Q: What does HSE06 give for a statistically disordered mixed crystal of Sc1.8Lu0.2Si2O7 in C2/m, monoclinic?
A: The theoretical band gap is 6.41 eV.

Q: What does r²SCAN give for orthorhombic Er(SeO3)Cl in Pnma, orthorhombic (remark: 4f levels left out)?
A: The theoretical band gap is 4.98 eV.

Q: What does r²SCAN give for NaLaEuF6 in P3?
A: The theoretical band gap is 0.65 eV.

Q: What does r²SCAN give for Ca3MgO4 in Cmmm?
A: The theoretical band gap is 4.47 eV.

Q: What does HISS give for the (110) surface plane of tetragonal IrNi3 in P4/mmm, tetragonal (d_slab = 11.0 Å)?
A: The theoretical band gap is 0.00 eV.

Task: estimate the HSE06 result for monoclinic Nb9Te2S3 in P21/m, monoclinic.
Answer: theoretical band gap 0.00 eV

Experimentally, Hg3Se2Cl2 (I213) has a band gap of 3.2 eV (diffuse reflectance).
Task: estimate the HSE06 result for Hg3Se2Cl2 in I213.
Answer: theoretical band gap 2.89 eV

Experimentally, unstrained MgSe (zinc blende, F-43m) has a band gap of 4.05 eV (300 K).
Q: What does HSE06 give for B3 MgSe (under +2.25% shear between [001] and [110])?
A: The theoretical band gap is 3.53 eV.

Q: What does r²SCAN give for rhombohedral MgCuZn3 in R-3m, rhombohedral?
A: The theoretical band gap is 0.00 eV.

Q: What does revTPSS give for monoclinic Pb6Se5Te in C2/m, monoclinic?
A: The theoretical band gap is 0.46 eV.

Q: What does DD-RSH-CAM with spin-orbit coupling give for monoclinic Si3O6Br in C2/m, monoclinic?
A: The theoretical band gap is 5.87 eV.

Q: What does HSE06 give for rhombohedral RbCmPo2 in R-3m, rhombohedral?
A: The theoretical band gap is 1.75 eV.